Computed values

Formula, Symmetry, Case, Functional, Remark, Result, measured
CaIr3Si7, R-3c, -, DFT (r2SCAN), -, 5d orbital population per Ir atom (occupied states) 8.1; EF-referenced center of mass of the occupied Ir 5d partial DOS -3.61 eV; 3p orbital population per Si atom (occupied states) 2.7; EF-referenced center of mass of the occupied Si 3p partial DOS -4.43 eV, -
MoO6YZn2, Pc, -, DFT (r2SCAN), -, cell volume per atom 12.1 Å^3/atom, -
La2H2I3Cl, P3m1, -, r2SCAN+rVV10, -, centroid of the occupied I 5p PDOS (E_VBM = 0) -1.24 eV; 3p orbital population per Cl atom (occupied states) 5.4; centroid of the occupied Cl 3p PDOS (E_VBM = 0) -2.85 eV, -
AlC4LiN8Sr2, C2/c, -, DFT (r2SCAN), -, EFG Vzz (Li) 0.095 ×10²¹ V/m²; Li-site field-gradient asymmetry parameter 0.13; absolute value of eQV_zz/h at the lithium nucleus 0.092 MHz; highest pure quadrupole resonance frequency of lithium 0.046 MHz; EFG Vzz (Al) 0.53 ×10²¹ V/m²; Al-site field-gradient asymmetry parameter 0.95, -
Mo3Si2V3, R-3, "SL with (m, n) = (2, 2)", TASK, -, electronic density of states near the Fermi level (within about 0.4 eV) 0.446 states/eV per atom, -
MgGaAlO4, Cm, "neutral Al vacancy (6-fold site), 28-atom cell", DFT (r2SCAN), -, mean outward NN displacement Δr around the defect 0.222 Å; maximum atomic displacement in the host lattice 0.269 Å, -
Ge2HfSi2Ta3, Pm, -, DFT-PBEsol, -, electronic density of states near the Fermi level (within about 0.2 eV) 0.550 states/eV per atom, -
Cl2InLi, Ima2, -, r2SCAN+rVV10, -, splitting of the top two valence bands 1.05 eV, -
AcFrO2, P6_3/mmc, -, DFT (r2SCAN), -, density-of-states mass of conduction electrons 0.34 m_0; NC (300 K) 5.1e+18 cm⁻³; energy difference between the first and second conduction bands 0.27 eV; valence-band hole effective mass 3.0 m_0; hole DOS mass mdh 9.5 m_0; NV (300 K) 7.3e+20 cm⁻³, -
BFeO3, Pnma, -, r2SCAN+U, -, hole effective mass along [010] 0.98 m_0; effective hole mass along the crystallographic c axis 1.6 m_0; a-axis hole effective mass 2.5 m_0, -
BaCu2O2, I4_1/amd, "(101) face, terminated by half a plane of Cu, with BaO beneath, from the bulk band edges", DFT (r2SCAN), -, surface ionisation energy 2.65 eV, -
YTaGe, P4/nmm, -, DFT (r2SCAN), -, shear modulus of elasticity 62.2 GPa; Young's modulus E 158 GPa; Poisson's ratio 0.27; mass density 8.98 g cm⁻³; bulk modulus (K) 111 GPa; universal anisotropy index A^U 1.8, -
LiIO3, P63, -, DFT-PBEsol, -, minimum optical phonon frequency ω_min at the Γ point (imaginary modes negative) 111.7 cm^-1; average κL at 300 K 2.461 W m⁻¹ K⁻¹; lattice thermal conductivity perpendicular to the c axis at 300 K 2.354 W m⁻¹ K⁻¹; lattice thermal conductivity in the c direction at 300 K 2.675 W m⁻¹ K⁻¹; Tr(κL)/3 at 300 K with zero isotopic mass variance 2.466 W m⁻¹ K⁻¹, "thermal conductivity = 0.65 W/(m K) (along c, 298 K), thermal conductivity = 1.27 W/(m K) (α, single crystal, in the basal plane), thermal conductivity = 0.65 W/(m K) (along c, 300 K)"
C12H28N4O2P2, P-1, -, r2SCAN+rVV10, -, elastic constant C24 -1.6 GPa; elastic constant C25 0.3 GPa; elastic constant C26 -1.5 GPa; elastic constant C34 -2.3 GPa; elastic constant C35 1.4 GPa; elastic constant C36 0.8 GPa, -
La2MoO6, I-42m, "(101) surface, ending in La over O", DFT (r2SCAN), -, ESS − EV (filled surface states) 0.22 eV; azimuthally averaged tensile surface stress 1.9 N/m, -
MgPd2, Pnma, -, DFT (r2SCAN), -, Tc (μ* = 0.10) 0.00 K; Tc (μ* = 0.16) 0.00 K, -
BiNbTiV, I4/mmm, "biaxial ε∥ = -1%, (100) plane", DFT-PBEsol, -, minimum optical phonon frequency ω_min at the Γ point (imaginary modes negative) 73.78 cm^-1, -
Al2Ge2PSr2, C2/m, -, DFT (r2SCAN), -, absolute value of eQV_zz/h at the aluminum nucleus 1.58 MHz; highest pure quadrupole resonance frequency of aluminum 0.427 MHz; EFG Vzz (Ge) 7.99 ×10²¹ V/m²; Ge-site field-gradient asymmetry parameter 0.11; absolute value of eQV_zz/h at the germanium nucleus 37.9 MHz; highest pure quadrupole resonance frequency of germanium 6.31 MHz, -
AsBi2Se2, C2/m, -, r2SCAN+D3(BJ), doubtful: the gap is so narrow that the bands may be inverted, conduction-band effective mass 0.16 m_0, -
FKO5Pa2, P4/mmm, -, hybrid DFT (HSE06), -, theoretical minimum direct energy gap 5.19 eV; theoretical energy gap including spin-orbit interaction 4.32 eV; theoretical smallest same-k valence-to-conduction gap with SOC 4.72 eV, -
In2O3, R-3, shear strain of +1.5% between the [11-20] and [1-100] directions, rev-vdW-DF2, -, theoretical energy band gap 1.20 eV, "unstrained In2O3 (cubic bixbyite, Ia-3): band gap = 2.7 eV (single crystal, photoemission)"
YCo12, I4/mmm, -, DFT (r2SCAN), -, Y local moment -0.28 μB, -
CuLaOS, P4/nmm, N_S, r2SCAN with HSE06 band edges, further charges may be stable, luminescence band width at 300 K for capture of an electron by the defect with charge 0 0.42 eV, -
Bi2K3S6Sc, C2/m, -, r2SCAN+rVV10, -, minimum Sc–S interatomic distance 2.64 Å; minimum Bi–S interatomic distance 2.82 Å; minimum K–S interatomic distance 3.11 Å, -
CuSc2Ti, P4/mmm, -0.5% [001] uniaxial strain, DFT (r2SCAN), -, average Poisson strain 0.193 %, -
BC8 Si, -, +3.6% [001] uniaxial strain, HISS, -, E_strained − E_unstrained 13.74 meV atom⁻¹; tension-positive uniaxial stress 6.827 GPa, -
N2PoZr2, P6_3/mmc, -, DFT (r2SCAN), "without scattering by electrons; metallic, and in good metals electrons carry most of the heat; the lattice part leaves out scattering by electrons, so may be too high", "r2SCAN-BTE κl ∥ a at 300 K 14.06 W m⁻¹ K⁻¹; BTE-calculated b-direction phonon thermal conductivity κph at 300 K in r2SCAN 14.06 W m⁻¹ K⁻¹; r2SCAN BTE lattice thermal conductivity along c at 300 K 5.80 W m⁻¹ K⁻¹; average lattice thermal conductivity κL at 300 K without isotope scattering (Boltzmann transport equation, r2SCAN) 11.48 W m⁻¹ K⁻¹; lattice thermal conductivity along the most conductive direction at 300 K (BTE, r2SCAN) 14.06 W m⁻¹ K⁻¹", -
AcMg2N4Nb, Pmn2_1, -, hybrid DFT (HSE06), -, theoretical energy band gap 3.04 eV, -
zinc telluride (110)/LaOS(201) junction, -, -, r2SCAN+rVV10 with HSE06 band edges, -, barrier height for holes going from ZnTe to LaOS 0.462 eV; barrier height for electrons going from LaOS to ZnTe -0.0170 eV, -
natisite-type Li2O5SiV, -, -, r2SCAN+U, -, theoretical energy band gap 2.27 eV, -
LaSnGe, Cmcm, -, DFT (r2SCAN), "metallic, and in good metals electrons carry most of the heat", Pugh's ratio B/G 3.60; longitudinal sound velocity 3.40 km/s; shear sound velocity 1.53 km/s; mean sound velocity vm 1.73 km/s; Debye temperature θD 171 K; κ_min 0.40 W m⁻¹ K⁻¹, -
LiCeIn2Cl6, C2/m, -, r2SCAN+U, -, average partial charge on lithium by Bader partitioning 0.92 e; average partial charge on cerium by Bader partitioning 2.08 e; average partial charge on indium by Bader partitioning 0.82 e; average partial charge on chlorine by Bader partitioning -0.77 e, -